| crystal | space group | system | experimental value | method | remark | result |
|---|---|---|---|---|---|---|
| tetragonal MgAgCsTe2 | I-4m2, no. 119 | - | - | r2SCAN+rVV10 | - | in-plane electron effective mass m*ab 0.22 m₀; effective electron mass in the c direction 0.20 m₀ |
| tetragonal GeC (germanium carbide) | P4_2/mnm, no. 136 | - | - | DD-RSH-CAM | - | theoretical minimum vertical band gap 3.352 eV |
| ErVO4 | I41/a | (001) surface, 8.3 Å film | - | PBEsol | doubtful: the run may have ended in a false, metastable or unconverged electronic or spin state | surface IP 6.78 eV |
| orthorhombic LaAsS | Pnma, no. 62 | - | - | r2SCAN | - | occupation n_3p per S atom 4.7; sulfur 3p band centre (filled states only, Fermi level at zero) -2.82 eV |
| struvite (NH4MgPO4·6H2O) | - | V_O center, 2a site at (0, 0.45, 0.28) | - | r2SCAN+rVV10 with HSE06 band edges | further charges may be stable | (2+/0) thermodynamic transition level above the valence band edge 2.37 eV; (2+/0) thermodynamic transition level below the conduction band edge 4.35 eV |
| K2Am3O6 | C2/m | - | - | r2SCAN | - | NN Am–O separation 2.27 angstrom; NN K–O separation 2.86 angstrom |
| monoclinic InZn2Mg8 | C2/m, no. 12 | - | - | r2SCAN | - | mean Mg Bader volume 10.9 Å^3; mean Zn Bader volume 48.9 Å^3; mean In Bader volume 53.0 Å^3 |
| triclinic LiMn(PO4)(OH) (lithium manganese hydroxyphosphate) | P-1, no. 2 | - | - | r2SCAN+U | - | NN H–O separation 0.99 angstrom; NN P–O separation 1.52 angstrom; NN Mn–O separation 1.89 angstrom; NN Li–O separation 1.97 angstrom |
| Mg5Pt6Ge | Cmmm | - | - | r2SCAN | - | free-carrier plasma frequency 5.99 eV; root-mean-square Fermi velocity 9.86 ×10⁵ m/s; figure of merit ρ0λ 14.3 ×10⁻¹⁶ Ω m²; minimum plasma energy ħω_p 4.93 eV; max. plasma freq. 7.29 eV; best-axis ρλ 9.29 ×10⁻¹⁶ Ω m² |
| SrCu2Se2 | Pnma | - | - | r2SCAN + SOC | - | hole-band spin splitting 0.00 meV; spin-splitting parameter α of the valence band 0.00 eV Å; conduction-band spin splitting 0.00 meV; k-linear conduction-band spin-splitting coefficient 0.00 eV Å |
| AgCuCl6 | P-1 | - | - | HSE06 | - | magnitude of the largest Cu magnetic moment within atomic spheres 0.64 Bohr magnetons; magnitude of the largest Ag magnetic moment within atomic spheres 0.39 Bohr magnetons; magnitude of the largest Cl magnetic moment within atomic spheres 0.19 Bohr magnetons |
| tetragonal Ga2InCa3 | P4/mmm, no. 123 | - | - | r2SCAN | - | mean Ca Bader volume 15.1 Å^3; mean In Bader volume 39.4 Å^3; mean Ga Bader volume 34.4 Å^3 |
| 1T-tin(IV) selenide | P-3m1, no. 164 | - | a = 3.81, c = 6.14 Å (single crystal) | LAK | - | cell parameter a 3.905 angstrom; c-axis lattice parameter 6.456 angstrom |
| monoclinic TiBaS4 | C2/c, no. 15 | +1% isotropic strain within the (100) plane | - | r2SCAN | - | strain energy 1.193 meV/atom; half-trace of the in-plane stress tensor (compression negative) 0.757 GPa |
| cubic SnFeLa3 | Pm-3m, no. 221 | - | - | r2SCAN | - | unscreened plasma energy of the conduction electrons 3.90 eV; energy of the lowest-lying plasmon 9.87 eV; solar absorptance αs (opaque) 46 %; visible light transmission (VLT) through a 10 nm film 22 %; average imaginary part of the interband relative permittivity (800–2500 nm) 26 |
| monoclinic CoLaC2 | Cc, no. 9 | - | - | r2SCAN | - | stiffness coefficient c11 258 GPa; stiffness coefficient c12 107 GPa; stiffness coefficient c13 89.0 GPa; stiffness coefficient c22 254 GPa; stiffness coefficient c23 88.5 GPa; stiffness coefficient c33 343 GPa |
| monoclinic Nb2Pd3Ni3Li4O16 | C2/m, no. 12 | double counting: following, bands: r2scan, kelvin: 600 | - | r2SCAN+DMFT at 600 K | - | minimum of the magnetic-ion character at the VBM and at the CBM (DMFT, 0 if gapless or if the gap is set by a wide band) 0.00 % |
| δ′-SrSiO3 | P21/c | (001) surface, ending in O over SrO, from the bulk band edges | - | r2SCAN | - | E_vac − E_CBM 1.24 eV |
| monoclinic Sc2GeO5 | C2/c, no. 15 | - | - | HSE06 | - | theoretical Eg 6.18 eV |
| monoclinic MgP4 (magnesium tetraphosphide) | P2_1/c, no. 14 | - | volume = 19.46 Å³/atom (diffraction) | r2SCAN+rVV10 | - | atomic volume 19.5 Å³ per atom |
| orthorhombic ZnLa3O | Cmcm, no. 63 | - | - | r2SCAN+rVV10 | - | volume-normalized absorption cross section of a small nanosphere in water (400–700 nm) 28 μm²/μm³; volume-normalized absorption cross section of a small nanosphere in water (700–1350 nm) 4.3 μm²/μm³ |
| tetragonal Al3AgY | I-4m2, no. 119 | - | - | r2SCAN | - | shear modulus G 50.4 GPa; Young's modulus 126 GPa; transverse contraction ratio 0.25; mass density 4.71 g/cm³; bulk modulus of elasticity 84.3 GPa; universal elastic anisotropy (AU) 0.09 |
| orthorhombic CdBaSiSe4 | Ama2, no. 40 | - | - | r2SCAN+rVV10 | - | electron effective mass m* 0.52 m₀ |
| tetragonal CuMo4Nb5 | P4/mmm, no. 123 | - | - | r2SCAN | - | D(EF) 0.75 per eV per atom |
| columbite-type NiV2O6 | Pbcn | - | - | r2SCAN+U | - | linear strain along a (%) per 1% increase in volume 0.34; per cent change in b-axis length for a unit-cell volume change of 1 per cent 0.38; per cent change in c-axis length for a unit-cell volume change of 1 per cent 0.28 |
| SrMgB2O5 | P21/c | B vacancy, site 4e at 0.18 0.09 0.43, in the growth that favours it most | - | r2SCAN with HSE06 band edges | - | defect formation energy E^f for a mid-gap Fermi level 3.34 eV |
| orthorhombic Zn2AgCu5 | Amm2, no. 38 | - | - | r2SCAN | - | D(EF) 0.25 per eV per atom |
| tetragonal Ga5Co4Fe | P4/mmm, no. 123 | - | - | r2SCAN | - | bulk modulus K 161 GPa |
| orthorhombic Bi2Sr2O5 | Pnma, no. 62 | - | - | GW (G₀W₀@r2SCAN) | - | theoretical Eg 3.98 eV |
| cubic ZrSr6O8 | Fm-3m, no. 225 | - | - | HSE06 | - | atomic volume 17.3 Å³ per atom |
| orthorhombic Zn2Au3Sr | Cmcm, no. 63 | - | - | r2SCAN | - | volume-normalized absorption cross section of a small nanosphere in water (400–700 nm) 22 μm²/μm³; volume-normalized absorption cross section of a small nanosphere in water (700–1350 nm) 4.4 μm²/μm³ |
| Li2LaInO4 | I-42m | - | - | HSE06 | - | theoretical Eg 4.66 eV |